Within DFT (r2SCAN), CaPd3Si2 [C2/m] is found to have a mean atomic volume of 16.8 Å³/atom. Within r²SCAN+U, La4NiFe3O12 [P-1] is found to have a mean atomic volume of 12.0 Å³/atom. Au5Ag [Cmmm] was studied in DFT-PBEsol, where its mean atomic volume equals 16.9 Å³/atom. Within PET-OMat-S+D3(BJ) (machine-learned potential), Cs2InBr5 [I4mm] is found to have a mean atomic volume of 41.4 Å³/atom. Within DFT (r2SCAN), InGa2N2As [Imm2] is found to have a mean atomic volume of 15.7 Å³/atom. AuCu3 [I4/mmm] was studied in PET-OMat-S (machine-learned potential), where its mean atomic volume equals 13.4 Å³/atom. As measured, AuCu3 (Pm-3m) has a volume of 13.08 Å³/atom (diffraction). MgY2ZrN4 [I-42m] was studied in DFT (r2SCAN), where its mean atomic volume equals 16.3 Å³/atom. Within DFT (r2SCAN), NbN [P-62m] is found to have a mean atomic volume of 11.5 Å³/atom. As measured, NbN (Fm-3m) has a volume of 10.57 Å³/atom (diffraction). Within r²SCAN+U, Ag4Ni3O8 [C2/m] is found to have a mean atomic volume of 11.6 Å³/atom. Ba2Rh [Fm-3m] was studied in hybrid DFT (HSE06), where its mean atomic volume equals 35.7 Å³/atom. Within r²SCAN+rVV10, TaOF3 [P4_2/mnm] is found to have a mean atomic volume of 13.2 Å³/atom. Sn3As4 [C2/m] was studied in r²SCAN+rVV10, where its mean atomic volume equals 25.5 Å³/atom. ZnCd2Al2Se6 [P1] was studied in DFT (r2SCAN), where its mean atomic volume equals 26.5 Å³/atom. KAgBr2 [P4/mmm] (1/1 superlattice) was studied in PET-OMat-S+D3(BJ) (machine-learned potential), where its mean atomic volume equals 28.7 Å³/atom. Within DFT (r2SCAN), Cu3OF5 [P2_1] is found to have a mean atomic volume of 10.7 Å³/atom. Within DFT (r2SCAN), Sc4ZrN5 [I4/m] is found to have a mean atomic volume of 11.5 Å³/atom. Cs3AgSe2 [R-3c] was studied in r²SCAN+rVV10, where its mean atomic volume equals 43.6 Å³/atom. PdNb7S16 [Pmma] was studied in r²SCAN+rVV10, where its mean atomic volume equals 19.4 Å³/atom. Within MACE-MPA-0 (machine-learned potential), NaTlO [Pmmn] (remark: doubtful: it relaxed to a cell whose proportions differ from the given one's by over 8%) is found to have a mean atomic volume of 22.2 Å³/atom. ordered CdSe0.2Te0.8 [R3m] was studied in r²SCAN+D3(BJ)-ATM, where its mean atomic volume equals 33.4 Å³/atom. ScMgSn2 [I4/mmm] was studied in DFT (r2SCAN), where its mean atomic volume equals 22.6 Å³/atom. As2S3 [P-3m1] was studied in r²SCAN+rVV10, where its mean atomic volume equals 20.6 Å³/atom. In the lab, As2S3 (P21/c) shows a volume of 23.38 Å³/atom (diffraction). SiGe [P4122] was studied in MS2, where its mean atomic volume equals 21.4 Å³/atom. Y2In [Pnma] was studied in DFT (r2SCAN), where its mean atomic volume equals 28.9 Å³/atom. As measured, Y2In (P63/mmc) has a volume of 28.26 Å³/atom (diffraction). Within DFT (LDA), anti-K2NiF4-type Ca4Sb2O is found to have a mean atomic volume of 23.9 Å³/atom. Experimentally, Ca4Sb2O (I4/mmm) has a volume of 25.53 Å³/atom (diffraction). Within rev-vdW-DF2, β-InSe [P6_3/mmc] (-2% (0001) biaxial strain) is found to have a mean atomic volume of 29.2 Å³/atom. Within BEEF-vdW, NbW3CN3 [P-6m2] is found to have a mean atomic volume of 10.6 Å³/atom. Within DFT (r2SCAN), Zr5TiAl3 [P63/mcm] is found to have a mean atomic volume of 20.1 Å³/atom. LaCuTeS [P2_1/c] was studied in DFT (r2SCAN), where its mean atomic volume equals 23.8 Å³/atom. In the lab, it shows a volume of 23.46 Å³/atom (153 K, diffraction). Within r²SCAN+rVV10, Fr4US5 [I4] is found to have a mean atomic volume of 37.2 Å³/atom. Within PET-MAD-S 1.6 (machine-learned potential), In2AlPAs2 [P3m1] is found to have a mean atomic volume of 25.6 Å³/atom. Sr2Rh4SnSb3 [P-4m2] was studied in DFT (r2SCAN), where its mean atomic volume equals 22.0 Å³/atom.